DFT results

Within r2SCAN, YMg14Ti (space group Pm) is found to have a magnetic moment per atom of 0.00 Bohr magnetons per atom.
Within r²SCAN+rVV10, Sr₂ScAg₃Sb₄ (space group P-4m2, No. 115) is found to have an intensity reflection coefficient at 450 nm of 43 %, an intensity reflection coefficient at 550 nm of 38 %, an intensity reflection coefficient at 633 nm of 35 % and an intensity reflection coefficient at 650 nm of 34 %.
cubic FeGe was studied in optB86b-vdW, where its spin moment at the Fe site equals 1.13 Bohr magnetons. In the lab, it shows an ordered moment of 1 μB (for Fe).
Within r2SCAN, TiNi2Cu (space group I4/mmm) is found to have a DOS at the Fermi level of 0.43 per eV per atom.
Within r2SCAN, Ba₂CuZn₂P₃ (space group P6₃/mmc, No. 194) is found to have a B/G of 1.51, a longitudinal sound velocity of 4.85 km/s, a transverse acoustic velocity of 2.87 km/s, a Debye velocity of 3.18 km/s, a Debye temperature of 335 K and a minimum phonon thermal conductivity of 0.74 W/(m K).
Hf2Rh5AlB2 (space group P4/mbm) was studied in r2SCAN, where its magnitude of the Al quadrupole coupling constant equals 1.82 MHz, its highest NQR transition frequency for Al equals 0.546 MHz, its B-site Vzz equals -0.40 ×10²¹ V/m², its EFG asymmetry (B) equals 0.15, its magnitude of the B quadrupole coupling constant equals 0.396 MHz and its highest NQR transition frequency for B equals 0.199 MHz.
Holes in zinc-blende BeSe (space group F-43m) was studied in r²SCAN + spin-orbit coupling, where its max. power factor/τ (Seebeck magnitude ≥ 100 μV/K, T = 600 K) equals 26 ×10¹⁰ W/(m K² s).
CrNbS₂ (space group Pc, No. 7) was studied in r²SCAN+rVV10, where its formation energy from the elements equals -0.97 eV per atom.